Simulation summary

With r²SCAN, we obtain for Pa2PN5 (C2/c) a volume of 13.6 Å³/atom.
With r²SCAN, we obtain for Hf15N16 (Im-3m) a volume of 11.8 Å³/atom.
With r²SCAN, we obtain for Sr2Fe2Sn2N (C2/m) a volume of 22.4 Å³/atom.
With r²SCAN, we obtain for Co2NiSi (Fm-3m) a volume of 10.6 Å³/atom.
With SevenNet-0 (machine-learned potential), we obtain for intermetallic TiRu7 (P-6m2) a volume of 14.3 Å³/atom.
With HSE, we obtain for PtNi2Ge4 (R-3m) (+2.4% biaxial strain in the (0001) plane) a volume of 15.7 Å³/atom.
Calculations on intermetallic HgSn (Pm-3m) with r2SCAN+rVV10 yield a volume of 25.2 Å³/atom.
Calculations on NiCoS2 (nickel cobalt sulfide) (P-4m2) with rVV10 (remark: not the ground state) yield a volume of 16.6 Å³/atom.
With r2SCAN+rVV10, we obtain for Rb2ScU2S6 (rubidium scandium uranium sulfide) (C2/m) a volume of 28.9 Å³/atom.
Calculations on Ti6C2O2N (C2/m) with r²SCAN yield a volume of 10.6 Å³/atom.
With r²SCAN, we obtain for Er3Ga2 (I4/mcm) a volume of 24.0 Å³/atom.
With vdW-DF3-opt2, we obtain for cubic triniobium tin a volume of 18.4 Å³/atom. Experiment gives Nb3Sn (Pm-3n) a volume of 18.42 Å³/atom (diffraction).
With r2SCAN+rVV10, we obtain for KIrCl6 (potassium iridium chloride) (F-43m) a volume of 27.1 Å³/atom.
With r²SCAN, we obtain for LaPdAl3 (I-4m2) a volume of 20.4 Å³/atom.
Calculations on Zr2Cr4Ni3C3 (zirconium chromium nickel carbide) (C2/c) with r²SCAN yield a volume of 11.7 Å³/atom.
With WC, we obtain for Cu7Ge (copper germanide) (Fm-3m) a volume of 11.9 Å³/atom.